Calculated properties

Crystal  Symmetry  Case  Functional  Result  expt.
YPt6Ga  #123  -  r2SCAN  n(Ga 4p) per atom summed over filled states 2.1; occupied Ga 4p band centre relative to EF -5.00 eV  -
Cu7S5SeTe  #160  at 9 GPa  WC  density of electronic states g(E) within roughly 0.4 eV on either side of the Fermi level 0.650 states/eV per atom  -
CsGaH4  #62  -  r2SCAN  electronic part of the relative permittivity (εel) 2.60; ionic dielectric constant 2.98; index of refraction 1.61; birefringence magnitude 0.016; sub-bandgap reflectance 0.055; clamped-ion polarisability 9.62 Å³ per formula unit  -
cubic gallium phosphide (100) covered by orthorhombic sodium tetrafluoroaluminate (010)  -  -  r²SCAN+rVV10  interface separation energy 0.348 J/m^2; shortest interatomic distance across the interface 2.23 Å; interfacial dipole shift -1.02 eV  -
SrCa2SnTe4  P2/m  (10-1) surface, ending in SrCaTe2 over CaSnTe2, from the bulk band edges  HSE06  surface ionization potential (IP) 4.33 eV  -
La2Ni2In  P4/mbm  (110) surface, ending in La over 2 In  r2SCAN  WF 3.01 eV  -
Ba2CuO3  #71  -  r2SCAN  1D u_rms(Ba) at 298 K 0.083 Å; 1D u_rms(Cu) at 298 K 0.079 Å; 1D u_rms(O) at 298 K 0.097 Å  -
CsGd(CO3)2  #2  -  r2SCAN  modulus of rigidity 23.4 GPa; elastic modulus 60.7 GPa; Poisson ratio (ν) 0.30; mass density 4.77 g/cc; hydrostatic bulk modulus 48.8 GPa; elastic anisotropy (universal index) 0.77  -
Ba2ScWO6  R-3m  -  r²SCAN+U  closest W–O contact distance 1.98 Å; closest Sc–O contact distance 2.12 Å; closest Ba–O contact distance 2.87 Å  -
HfRuIrZn  #47  -  r2SCAN  B0 216 GPa  -
calcite-type zinc(II) carbonate  -  negative charge carriers (e⁻)  HSE06 with spin–orbit coupling  600 K Seebeck coefficient when doped to 1e+18 carriers per cubic centimeter -599 uV/K; 600 K Seebeck coefficient when doped to 1e+19 carriers per cubic centimeter -401 uV/K; 600 K Seebeck coefficient when doped to 1e+20 carriers per cubic centimeter -211 uV/K; 600 K Seebeck coefficient when doped to 1e+21 carriers per cubic centimeter -71 uV/K  -
C2H8N8O6  #2  -  r²SCAN+rVV10  cell volume per atom 8.6 A^3/atom  volume 8.94 Å³/atom (153 K, diffraction)
Li2TcI6  #148  -  r²SCAN+rVV10  energy above the ground-state hull 0.0 meV/atom; cohesive energy per atom 2.81 eV/atom; mass density 5.00 g/cc; formation energy per atom including spin-orbit coupling -0.734 eV/atom  -
cerous oxide  #164  biaxial ε∥ = -3%, (11-20) plane  SevenNet-l3i5 (machine-learned potential)  cell volume per atom 15.0 A^3/atom  unstrained Ce2O3 (P321): volume 15.80 Å³/atom (diffraction)
SrYAg2  #123  -  r2SCAN  reflectance dip wavelength 570 nm; reflectance at the dip 35 %  -
2H delafossite silver aluminate (10-10) covered by 3R-CuCrO2(1-102)  -  -  r²SCAN+rVV10  interface separation energy 1.51 J/m^2; shortest interatomic distance across the interface 1.97 Å; interfacial dipole shift 0.34 eV  -
VNi4Pt  #216  -  r2SCAN  optical reflectivity R at 450 nm 66 %; optical reflectivity R at 550 nm 70 %; optical reflectivity R at 633 nm 69 %; optical reflectivity R at 650 nm 70 %  -
ScPtSi3  #10  -  r2SCAN  product of resistivity and electron mean free path along the least favourable axis 56.8 ×10⁻¹⁶ Ω m²  -
ZnAl4As4S  #160  -3.6% (0001) biaxial strain, out-of-plane dimension fixed  LDA  calculated smallest direct gap 1.316 eV  -
NbNiZn  P63/mmc  -  r2SCAN  average Bader charge of Nb 0.86 e; average Bader charge of Ni -0.62 e; average Bader charge of Zn -0.23 e  -
Ba2SiS4  Pnma  at 300 K  r²SCAN+rVV10  frequency at 50% cumulative lattice thermal conductivity for 100 nm grains 44 1/cm; frequency at 90% cumulative lattice thermal conductivity for 100 nm grains 242 1/cm  -
K4ZnP2  #166  -  r²SCAN+rVV10  EFG Vzz (Zn) -17.2 ×10²¹ V/m²; electric field gradient asymmetry η at the zinc nucleus 0.00; Zn quadrupolar coupling constant CQ (absolute value) 50.8 MHz; frequency of the uppermost Zn NQR line 15.2 MHz; EFG Vzz (P) 1.99 ×10²¹ V/m²; electric field gradient asymmetry η at the phosphorus nucleus 0.00  -
Rh6GeB3  #11  -  r2SCAN  n(B 2p) per atom summed over filled states 2.3; occupied B 2p band centre relative to EF -4.51 eV  -
Mn5C3  #140  -  PBEsol  density of electronic states g(E) within roughly 0.4 eV on either side of the Fermi level 0.953 states/eV per atom; isotropic shear modulus μ (Hill approximation) 158.2 GPa; Young's modulus (Voigt–Reuss–Hill average) 416.5 GPa; elastic tensor component C11 723.1 GPa; elastic tensor component C12 238.2 GPa; elastic tensor component C13 241.2 GPa  -